Calculated properties

body-centered cubic Nb
functional: GGA-PBE
mean atomic volume: 18.3 Å3/atom
measured: volume 17.98 Å³/atom (diffraction)

AuGeTe2 in R-3m
functional: r²SCAN
mean atomic volume: 24.7 Å3/atom

CuO in I4/mmm, double counting: following, kelvin: 600
functional: PBEsol+DMFT at 600 K
proportion of states on the magnetic ions at the poorer edge of the DMFT band gap, defined as 0 if the gap is absent or set by a broad band: 65 %

BaN2V in Cmce
functional: r²SCAN
Γ_4ph/Γ_total of heat-carrying phonons at 300 K (r2SCAN, BTE): 8 %

InTi2 in I4/mmm
functional: GGA-PBEsol
c44: 75.56 GPa

C3MoSi2 in P3m1, neutral v_Mo center (site 1 of 2), 48-atom cell, from the pure elements
functional: GGA-PBEsol
defect formation energy: 3.20 eV

Ag2Br2HgSe in Cmc2_1
functional: r2SCAN+rVV10
net magnetic moment μ: 0.00 μB/atom

CTc2 in P-3m1
functional: r2SCAN+rVV10
net magnetic moment μ: 0.00 μB/atom

ScSn4 in Cmcm
functional: r²SCAN
mean atomic volume: 25.4 Å3/atom

AgBiS2 in Fd-3m
functional: r2SCAN+rVV10
DOS effective mass of electrons m_de: 1.11 mₑ
lightest principal electron mass: 0.27 mₑ
effective electron mass m_n* in the direction of largest mass: 0.27 mₑ
energy of the next band above the CBM at the same k-point, relative to the CBM: 0.23 eV
DOS effective mass m_d* for holes: 2.67 mₑ
m_h* along the lightest direction: 0.44 mₑ

fluorite-type Cl2Sr
functional: GGA-PBEsol
Hill-averaged Poisson ratio: 0.328
longitudinal wave speed c_L in a polycrystal: 4.271 km s⁻¹
polycrystalline transverse sound velocity: 2.163 km s⁻¹
Debye temperature from elastic constants: 239.0 K
measured: Poisson's ratio 0.327 (fluorite, 298 K, Hill average of single-crystal constants, Brillouin scattering elastic constants), longitudinal speed of sound 4.3 km/s (195 K, orientational average), transverse speed of sound 2.25 km/s (195 K, orientational average), Debye temperature 235.7 K (fluorite, 300 K, from elastic constants, from Hill average velocities, pulse ultrasonic elastic constants)

Ge2SeSnTe2 in P3m1, (11-20)-oriented surface, 4.2 Å film
functional: HSE06@PBE
theoretical direct gap E_g,dir: 1.410 eV

rock-salt LiCl in Fm-3m, -1% biaxial strain in the (001) plane
functional: r²SCAN
remark: doubtful
directionally averaged hole effective mass (harmonic mean): 1.138 mₑ

AgCdSb in F-43m
functional: PET-OMAD-S (machine-learned potential)
lowest ω_opt(Γ) (< 0 if imaginary): 89.58 cm-1

YHg3 in P63/mmc
functional: r²SCAN
plasma energy ħω_p (r2SCAN): 5.18 eV
300 K resistivity of 8-nm-wide square nanowires calculated with the r²SCAN functional: 41.6 micro-ohm cm
ρ_ph(77 K) from Ziman's formula with r2SCAN: 6.07 micro-ohm cm
temperature coefficient of resistivity (TCR) due to electron-phonon scattering at 300 K, calculated with r2SCAN: 0.34 % per K
τ_Drude (300 K, r2SCAN): 6.8 fs
r2SCAN electrical resistivity anisotropy ratio (max/min): 1.03

Bi2CaMg2 in P-3m1, at 1 GPa
functional: HSE06@PBE
theoretical direct gap E_g,dir: 1.267 eV

Mn4N in Pm-3m, -1.2% biaxial strain in the (111) plane
functional: GGA-PBEsol
theoretical band gap E_g: 0.00 eV

Cl2Ti in R-3m
functional: HSE06+D3
net magnetic moment μ: 0.00 μB/atom

HfN3Zr2 in P-3m1
functional: r²SCAN
intrinsic resistivity at 300 K: 17.3 micro-ohm cm

hexagonal close-packed Na
functional: r2SCAN+D3(BJ)
DOS within ~0.2 eV of E_F: 0.446 states/eV per atom
avg. Fermi velocity v_F: 10.99 10⁵ m/s

BU in Cmcm
functional: r²SCAN
net magnetic moment μ: 0.89 μB/atom

ClISi in C2/m
functional: r2SCAN+rVV10
ΔH_f: -0.73 eV atom⁻¹

NaLi2AlH6 in P-3
functional: r²SCAN
theoretical density: 1.18 g/cm^3
atomisation energy per atom: 2.49 eV atom⁻¹

AlRhRuTa in P4mm
functional: GGA-PBEsol
c13: 198.4 GPa
c33: 309.8 GPa
c44: 112.5 GPa
direction-averaged ω_p: 5.023 eV
ab-plane unscreened plasma frequency: 4.903 eV
ω_p ∥ c: 5.256 eV

scheelite-type O4PbW in I4_1/a
functional: r²SCAN
mean atomic volume: 15.1 Å3/atom
measured: volume 14.89 Å³/atom (diffraction)

PdSb2Ti6 in P-62m
functional: r²SCAN
ΔH_f: -0.47 eV atom⁻¹

F6MnTi in Fm-3m
functional: r²SCAN
theoretical density: 2.90 g/cm^3
atomisation energy per atom: 5.06 eV atom⁻¹
measured: F6MnTi (VF3 type, R-3c): density 3.09 g/cm³ (powder, X-ray density)

CsBiF6 in Fm-3m
functional: r²SCAN
mean atomic volume: 31.1 Å3/atom
measured: CsBiF6 (R-3): volume 18.78 Å³/atom (diffraction)

Mn7O12V in C2/c
functional: r2SCAN+U
theoretical density: 4.92 g/cm^3

NaO3RbTi in C2/c
functional: r2SCAN+rVV10
rigidity modulus: 22.7 GPa
modulus of elasticity in tension: 61.6 GPa

CuF6K4 in I4/mmm
functional: HSE
largest atom-resolved magnetic moment: 0.84 Bohr magnetons
magnetization: 0.06 T

BiO4Pb in P312
functional: r²SCAN
theoretical density: 8.65 g/cm^3
energy relative to the most stable decomposition products: 97 meV per atom
atomisation energy per atom: 3.68 eV atom⁻¹
density of states at the Fermi level: 0.28 per eV per atom